Simulation summary

formula, space group, method, result, experimental value
pyrite iron disulfide, -, PBE0, cell parameter a 5.424 Å, a = 5.408 Å (pyrite)
Na2GeO3, Cmc21, HSE06, cell parameter a 10.87 Å; lattice parameter b 6.240 Å; unit-cell edge length c 4.929 Å; crystal density 3.310 g cm⁻³; mean nearest-neighbour (NN) spacing 1.923 Å; avg. distance from Ge to its 4 NNs 1.762 Å, "a = 10.85, b = 6.21, c = 4.91 Å (diffraction, on the paper's own axes), density = 3.31 g/cm³ (295 K)"